First-principles data

crystal, space group, method, remark, result, observed
Co27Mn26Th, "Pm-3m, #221", r²SCAN, -, max. atomic moment 3.21 Bohr magnetons; μ_0M_s 2.03 T; Fermi-level spin polarization magnitude 100 %; magnetic energy difference ΔE = E_other − E_FM (lowest-energy other order) 88 meV per magnetic atom, -
Hf2VAu, P4/nmm, r²SCAN, -, max. atomic moment 1.48 Bohr magnetons; μ_0M_s 0.00 T; Fermi-level spin polarization magnitude 0.00 %, -
CoHfS3, Pnma, r2SCAN+rVV10, -, max. atomic moment 2.15 Bohr magnetons; μ_0M_s 0.00 T; magnetic energy difference ΔE = E_other − E_FM (lowest-energy other order) -76 meV per magnetic atom, -
Pt2MnSe6, "P-31m, #162", r2SCAN+rVV10, the magnetic order is undecided, max. atomic moment 3.35 Bohr magnetons; μ_0M_s 0.19 T; Fermi-level spin polarization magnitude 69 %; magnetic energy difference ΔE = E_other − E_FM (lowest-energy other order) 2 meV per magnetic atom, -
TiPo, P63/mmc, r²SCAN, -, max. atomic moment 1.55 Bohr magnetons; μ_0M_s 0.00 T; Fermi-level spin polarization magnitude 0.00 %, -
Co13Cu5O24, "I-4m2, #119", r2SCAN+U, -, max. atomic moment 2.47 Bohr magnetons; μ_0M_s 0.00 T; magnetic energy difference ΔE = E_other − E_FM (lowest-energy other order) -11 meV per magnetic atom, -
ZrCr2NiO6, "R-3, #148", r2SCAN+U, -, max. atomic moment 2.42 Bohr magnetons; μ_0M_s 0.00 T; magnetic energy difference ΔE = E_other − E_FM (lowest-energy other order) -45 meV per magnetic atom, -
delafossite CrPdO2, -, r²SCAN, -, max. atomic moment 2.34 Bohr magnetons; μ_0M_s 0.00 T; Fermi-level spin polarization magnitude 0.00 %; magnetic energy difference ΔE = E_other − E_FM (lowest-energy other order) -38 meV per magnetic atom, "ordered moment 2.2 μB (for Cr, at 2 K, by neutron diffraction, on a single crystal)"
Sc3O4, "Fd-3m, #227", r²SCAN, the magnetic order is undecided, max. atomic moment 0.09 Bohr magnetons; μ_0M_s 0.06 T; Fermi-level spin polarization magnitude 24 %; magnetic energy difference ΔE = E_other − E_FM (lowest-energy other order) 2 meV per magnetic atom, -
Zn3AgO4, "P4_2/mnm, #136", r²SCAN, -, max. atomic moment 0.35 Bohr magnetons; μ_0M_s 0.00 T; magnetic energy difference ΔE = E_other − E_FM (lowest-energy other order) -47 meV per magnetic atom, -
Sm3MnAlS7, P63, r²SCAN, 4f moments left out, max. atomic moment 4.20 Bohr magnetons; μ_0M_s 0.00 T; magnetic energy difference ΔE = E_other − E_FM (lowest-energy other order) -92 meV per magnetic atom, -
Ga8Co2Mn, "Cmmm, #65", r²SCAN, the magnetic order is undecided, max. atomic moment 2.91 Bohr magnetons; μ_0M_s 0.00 T; Fermi-level spin polarization magnitude 0.00 %; magnetic energy difference ΔE = E_other − E_FM (lowest-energy other order) -2 meV per magnetic atom, -
MoNiN2, "P6_3/mmc, #194", r²SCAN, -, max. atomic moment 1.37 Bohr magnetons; μ_0M_s 0.00 T; Fermi-level spin polarization magnitude 0.00 %; magnetic energy difference ΔE = E_other − E_FM (lowest-energy other order) -114 meV per magnetic atom, -
Mo15BiCa8O32, "C2/m, #12", r2SCAN+U, -, max. atomic moment 1.74 Bohr magnetons; μ_0M_s 0.05 T; magnetic energy difference ΔE = E_other − E_FM (lowest-energy other order) -87.7 meV per magnetic atom, -
Co2B, Fddd, r²SCAN, -, max. atomic moment 1.47 Bohr magnetons; μ_0M_s 1.24 T; Fermi-level spin polarization magnitude 59 %; magnetic energy difference ΔE = E_other − E_FM (lowest-energy other order) 61 meV per magnetic atom, "Co2B (I4/mcm): ordered moment 0.81 μB (single crystal, for Co, magnetometry), saturation moment per atom 0.5222 μB (single crystal, easy-axis spontaneous magnetization from Arrott-Belov plots)"
IrLuO4, "Cmc2_1, #36", r²SCAN, the magnetic order is undecided, max. atomic moment 0.79 Bohr magnetons; μ_0M_s 0.00 T; Fermi-level spin polarization magnitude 0.00 %; magnetic energy difference ΔE = E_other − E_FM (lowest-energy other order) -2 meV per magnetic atom, -